We ran r²SCAN+U on Fe1 Nb1 O6 V1 (P4$_{2}$nm, #102) and found that its net spin moment is 0.00 μB/atom.
When Ag1 Cu2 Ni1 (P4/mmm, #123) (at the lattice parameters of NiCu$_{2}$Zn) is calculated with DFT-LDA, the net spin moment is 0.00 μB/atom.
We ran r²SCAN+U on Br2 Cr1 F2 K1 (C2/c, #15) and found that its computed E$_{gap}$ is 2.51 eV.
When B3 Hf1 Ta1 (Cmcm, #63) is calculated with r2SCAN meta-GGA, the hyperbolic bandwidth is 0.00 eV, the chroma in the L*a*b* color space is 3, the L* colour parameter is 77, the a* (+ red, − green) is 0.00, the CIELAB yellow-blue coordinate b* is 2 and the smallest eigenvalue of the plasma frequency tensor is 3.94 eV.
We ran r2SCAN meta-GGA on K1 Li1 O2 Zn1 (P3m1, #156) and found that its ρ is 3.80 g/cc, its decomposition energy (negative if stable) is 47 meV per atom and its atomisation energy per atom is 3.58 eV per atom.
When NbP (P63/mmc) (started as NiAs type) is calculated with DFT (PBEsol), the bulk modulus K is 199 GPa. As measured, NbP (I41md) has a bulk modulus of 207 GPa (synchrotron XRD in a diamond anvil cell).
When Ge1 Si2 Sn1 (P-4m2, #115) ((001) in-plane biaxial strain of +2%) is calculated with DFT-LDA, the E$_{strain}$ is 7.030 meV per atom and the average in-plane stress (σ$_{xx}$ + σ$_{yy}$)/2 (tensile > 0) is 2.323 GPa.
When Cs3ThO3I (P63/m) is calculated with HSE06 hybrid DFT, the computed E$_{gap}$ is 2.95 eV.
When F1 O2 Rb1 Se1 (P2$_{1}$/m, #11) is calculated with G₀W₀@r²SCAN, before the exciton, the computed G0W0 band gap without excitonic effects is 7.01 eV.
When a sheet of Ga3SeS2 (C2/m) (2 layers) is calculated with PBE+D3(BJ), the cleavage energy is 0.30 J/m^2.
We ran DFT-LDA on C2 Hf2 N1 Zr1 (I4mm, #107) and found that its density of states N(E) averaged over approximately E$_{F}$ ± 0.2 eV is 0.205 states/eV per atom.
When Li2 O3 Pt1 (C2/m, #12) is calculated with G₀W₀@r²SCAN, the r2SCAN-based G0W0 direct–fundamental gap difference is 0.02 eV.
When Al7 Be1 (Fm-3m, #225) is calculated with r2SCAN meta-GGA, the formation energy from the elements is 0.09 eV per atom.
We ran r2SCAN meta-GGA on Co1 Ge1 Nb4 (I422, #97) and found that its ρ is 8.54 g/cc, its atomisation energy per atom is 6.01 eV per atom and its DOS at the Fermi level is 0.933 per eV per atom.
When Lu2 Pb1 Rh2 (Cmmm, #65) is calculated with DFT (PBEsol), the net spin moment is 0.00 μB/atom.
When C2 Nb1 Ta1 (R-3m, #166) is calculated with PBEsol with the coupling to phonons, the electronic specific heat coefficient γ is 5.39 mJ/(mol K²).